Computed values

According to r²SCAN, Cu2MnTi3S8 (R-3m) has a V/N of 17.9 Å^3/atom.
At the HSE level, tetragonal Ag9Au (No. 123) shows a V/N of 17.7 Å^3/atom.
According to TPSS, L10 AuCu (No. 123) has a V/N of 14.5 Å^3/atom. Measurements on AuCu (P4/mmm) find a volume of 14.39 Å³/atom (diffraction).
At the GGA-PBE level, rhombohedral NaYbS2 (No. 166) shows a V/N of 22.5 Å^3/atom. As measured, it has a volume of 22.07 Å³/atom (diffraction).
At the r²SCAN level, CaLaYAg (P4mm) shows a V/N of 31.5 Å^3/atom.
According to PET-MAD-S 1.6 (machine-learned potential), monoclinic Ta4P4Te3Se (No. 5) has a V/N of 19.1 Å^3/atom.
At the r²SCAN level, monoclinic Ba3Au4In7 (No. 12) shows a V/N of 26.7 Å^3/atom.
At the r²SCAN level, LaY3O6 (Cm) shows a V/N of 14.3 Å^3/atom.